DFT results

| Crystal | Symmetry | Case | Theory | Remark | Result | experiment |
|---|---|---|---|---|---|---|
| NiFeS4 (nickel iron sulfide) | No. 14 | at a temperature of 300 K | r2SCAN | - | lattice thermal conductivity (a) 17 W/(m K); lattice thermal conductivity (b) 18 W/(m K); lattice thermal conductivity (c) 18 W/(m K) | - |
| tetragonal LiErO2 | - | - | HSE06 | 4f levels left out | calculated band gap 6.0 eV | - |
| Rb3NpO4(OH)2·H2O | No. 14 | - | r2SCAN | - | elastic constant (C46) -0.2 GPa | - |
| BeO2 (beryllium oxide) | No. 205 | ε_biax = +1% in the (001) plane | HSE06+BSE | - | binding energy of the lowest direct exciton 1.905 eV; refractive index at 589 nm with excitons 1.907 | - |
| P-62m NaO (0001) deposited on P63/mmc MoTe2 (0001) | - | - | r2SCAN+rVV10 | - | work of separation 0.229 J/m²; shortest distance across 3.16 Å; interface dipole -0.533 eV | - |
| Sc2NiSn2 | C2/m | - | r2SCAN | - | unscreened plasma energy of free electrons 2.64 eV; least unscreened plasma energy over polarisations 2.26 eV; lowest plasmon 14.64 eV; sunlight absorbed by an opaque piece 49 %; daylight through a 10 nm film 29 %; width of hyperbolic range 0.00 eV | - |
| Li3AgNp2S6 | C2/m | - | HSE06 | - | calculated least direct gap 1.40 eV | - |
| NbON | No. 61 | - | HSE06 | - | calculated band gap 2.7 eV | NbON (P21/c): optical gap 2.1 eV (at an unstated temperature, on a film) |